Computed values

- LaTaN₂S [#156]: r2SCAN+rVV10 density 7.85 g/cc, formation energy with respect to competing phases 302 meV atom⁻¹, energy of cohesion 6.61 eV/atom
- Sr2Ca2Bi2O [Imm2]: HSE theoretical minimum direct band gap 1.578 eV
- Ca4P2O [I4/mmm]: r2SCAN+rVV10 static dielectric constant κ 23.8
- CaNi₃B₂ [#181]: r²SCAN density 6.13 g/cc, energy of cohesion 5.10 eV/atom, electronic DOS g(EF) 0.30 per eV per atom
- pyrite-type OsTe₂: GGA-PBEsol cell volume per atom 21.8 Å3/atom; vs experiment: volume = 21.81 Å³/atom (diffraction)
- Ti₂Br₃F₃ [#38]: HSE theoretical min. direct gap 2.50 eV
- cubic perovskite CsCdF3 [Pm-3m]: r²SCAN cell parameter a 4.487 angstrom, density 5.555 g/cc, nearest-neighbor distance averaged over all atoms 2.430 angstrom, min. F–1NN distance 2.244 angstrom, longest F–X distance (X = first-shell neighbor) 2.244 angstrom; vs experiment: a = 4.467 Å (cubic perovskite, 300 K, synchrotron powder x-ray diffraction), density = 5.639 g/cm³ (perovskite (cubic), 298 K, X-ray)
- Cs₃CuBr₂F₃ [#12]: r²SCAN largest atomic magnetic moment 0.69 μB, saturation magnetisation μ_0M_s 0.00 T, energy advantage of parallel spin alignment over the best alternative arrangement -52 meV per magnetic atom
- CuIr [#123]: PET-OMAD-S (machine-learned potential) formation energy per atom 0.26 eV/atom
- B₂O₃ [#5]: a learned potential, on a structure that the potential relaxed and DFT didn't V_MLIP (MLIP-relaxed geometry, not DFT-relaxed) 11.71 Å3/atom, energy of formation ΔEf from a machine-learned interatomic potential at the geometry optimized with that potential rather than DFT -2.641 eV/atom, ΔE_MLIP vs. competing phases (MLIP-relaxed, not DFT-relaxed) 45 meV atom⁻¹; vs experiment: B2O3 (P3121): volume = 9.05 Å³/atom (diffraction); B2O3 (phase not stated): formation enthalpy = -1264 kJ/mol (298 K)
- BaPd₄PtAs₃ [#63]: r²SCAN density 9.54 g/cc, energy of cohesion 4.30 eV/atom, electronic DOS g(EF) 0.346 per eV per atom
- CoO [#136]: r2SCAN+U density 4.97 g/cc; vs experiment: CoO (fcc, Fm-3m): density = 6.45 g/cm³
- LiRh₂Si₂ [#127]: GGA-PBE total magnetic moment per atom 0.00 Bohr magnetons per atom
- tolbachite (CuCl2) [C2/m], sheet, 1 layer: PBE+D3(BJ) cleavage energy 0.21 J/m2
- LiNbO3-type FeScO₃: r2SCAN+U formation energy per atom -2.79 eV/atom
- LiMnGe [#216]: GGA-PBE largest atomic magnetic moment 3.67 μB, saturation magnetisation μ_0M_s 0.84 T, magnitude of the spin polarisation P at the Fermi energy 4 %, energy advantage of parallel spin alignment over the best alternative arrangement 109 meV per magnetic atom
- LiBeVO₄ [#24]: r²SCAN theoretical min. direct gap 3.27 eV
- LiLuTe₂ [#166]: r2SCAN+rVV10 formation energy per atom -1.45 eV/atom
- cubic CdSe [#216]: GGA-PBEsol formation energy per atom -0.56 eV/atom; vs experiment: CdSe (P63mc): formation enthalpy = -136 kJ/mol
- CaNbN2 [R-3m]: r²SCAN incompressibility 206 GPa
- Hg₂SO₄ [#3], non-spin-polarized: r²SCAN formation energy per atom -0.98 eV/atom; vs experiment: Hg2SO4 (monoclinic, P2/c): formation enthalpy = -743.1 kJ/mol (298 K)
- HfOF2 [Pca21]: GGA-PBE density 7.07 g/cc, energy of cohesion 6.56 eV/atom
- MnFeSe₂ [#49]: r²SCAN total magnetic moment per atom 0.00 Bohr magnetons per atom
- Sn3C2Ge [I-4m2]: GGA-PBE density 6.162 g/cc, nearest-neighbor distance averaged over all atoms 2.319 angstrom, cell parameter a 3.847 angstrom, c-axis length 16.49 angstrom, average distance from the Sn site to its first coordination shell 2.270 angstrom
- GaBP2 [Pmc21]: GGA-PBE (remark: doubtful: the gap is so narrow that the bands may be inverted) hole effective mass (harmonic mean over directions) 0.320 m₀
- HfNi4Au [F-43m]: r²SCAN total magnetic moment per atom 0.00 Bohr magnetons per atom
- MoAl₄ [#229]: r²SCAN density 3.34 g/cc, formation energy with respect to competing phases 249 meV atom⁻¹, energy of cohesion 4.05 eV/atom; vs experiment: MoAl4 (Cm): density = 4.287 g/cm³ (X-ray)
- ordered W₀.₅Mo₀.₅S₂ [#164], substitutional bismuth impurity at the molybdenum site, 1 out of 8: PBE+D3(BJ) cell parameter a 3.197 angstrom, c-axis length 24.08 angstrom, average nearest-neighbor distance at the 6-coordinate dopant site 2.610 angstrom, relative change in volume per atom 2.295 %
- ZrRh [#62]: r2SCAN, from the Fermi surface ⟨ħω_p⟩ 3.09 eV
- fcc Ir, at 10 GPa: GGA-PBEsol room-temperature resistivity 3.8 uOhm cm; vs experiment: Ir (Fm-3m) at ambient pressure: resistivity = 5.26 μΩ cm (298 K)
- ordered Sn₀.₀₆₂₅Ge₀.₀₆₂₅Si₀.₈₇₅ [#111]: GFN1-xTB (tight binding) Voigt–Reuss–Hill shear modulus 42.08 GPa, E_Hill 107.9 GPa, elastic constant C11 124.1 GPa, elastic constant C12 61.44 GPa, elastic constant C13 62.22 GPa, elastic constant C33 124.2 GPa
- Ag₂CuIn [#119]: PET-MAD-S 1.6 (machine-learned potential) lowest ω_opt(Γ) (< 0 if imaginary) 94.91 cm^-1